r²SCAN predicts that tetragonal Rh5CuAl4 (space group P4/mmm) has a volume of 13 Å³ per atom.
r2SCAN+rVV10 predicts that monoclinic In2Ga2GeSiAs3P (space group Cm) has a volume of 24 Å³ per atom.
SCAN+rVV10 predicts that tetragonal Ir4Zn3Sn (space group I4/mmm) has a volume of 14 Å³ per atom.
r²SCAN predicts that Sc7In (space group Fm-3m) has a volume of 24 Å³ per atom.
r²SCAN predicts that cubic Ca3NTe (space group Pm-3m) has a volume of 23 Å³ per atom.
r²SCAN gives BeO (space group P63mc) a volume of 7 Å³ per atom. When BeO (P42/mnm) is measured, the volume is 6.97 Å³/atom (diffraction).
r2SCAN+rVV10 gives NTe2O7 (space group Pnma) a volume of 14 Å³ per atom.
r²SCAN predicts that orthorhombic Ca6MgZn5 (space group Cmmm) has a volume of 25 Å³ per atom.
r2SCAN+D3(BJ) predicts that BS (space group P-3m1) has a volume of 14 Å³ per atom.
r²SCAN predicts that ScPd5Zn4 (space group P4/mmm) has a volume of 15 Å³ per atom.
vdW-DF3-opt2 predicts that 3R-NbSe2 (space group R3m) has a volume of 22 Å³ per atom. When it is measured, the volume is 21.62 Å³/atom (diffraction).
r²SCAN predicts that a statistically disordered mixed crystal of Zr2Si0.5Rh0.5 (space group I4/mcm) has a volume of 20 Å³ per atom.